Within r2SCAN+rVV10, Ca2Cl3F (C2/m, No. 12) is found to have a volume per atom of 22.9 Å³ per atom.
Within revTPSS, SnGe6Si (P3m1) (at 1.5 GPa) is found to have a volume per atom of 23.6 Å³ per atom.
C13H12ClCuN9S (Cmc21, No. 36) was studied in r2SCAN+rVV10, where its volume per atom equals 10.1 Å³ per atom.
4H-gallium monoselenide was studied in r2SCAN+rVV10, where its volume per atom equals 24.6 Å³ per atom. Measurements on it find a volume of 24.41 Å³/atom (diffraction).
Y4PdGa intermetallic (C2/c, No. 15) was studied in r²SCAN, where its volume per atom equals 27.0 Å³ per atom.
In2Al5As4P3 (R3m, No. 160) was studied in r²SCAN, where its volume per atom equals 23.3 Å³ per atom.
Y2Ru5ZnB2 (yttrium ruthenium zinc boride) (P4/mbm, No. 127) was studied in r²SCAN, where its volume per atom equals 14.0 Å³ per atom.
Within r2SCAN+U, Bi2MnO4 (bismuth manganese oxide) (P21/c, No. 14) is found to have a volume per atom of 16.3 Å³ per atom.
Within GGA-PBEsol, ScTiAg8 intermetallic (P4/m, No. 83) is found to have a volume per atom of 16.7 Å³ per atom.
MgZn2Te3 (magnesium zinc telluride) (Cc, No. 9) was studied in r2SCAN+rVV10, where its volume per atom equals 29.8 Å³ per atom.
Within WC, rhombohedral germanium(II) telluride ([11-20] axis strained uniaxially by +3%) is found to have a volume per atom of 26.5 Å³ per atom. In the lab, unstrained GeTe (Fm-3m) shows a volume of 27.27 Å³/atom (diffraction).
Within r2SCAN+rVV10, C12H32Br2CoO10 (P-1, No. 2) is found to have a volume per atom of 8.9 Å³ per atom.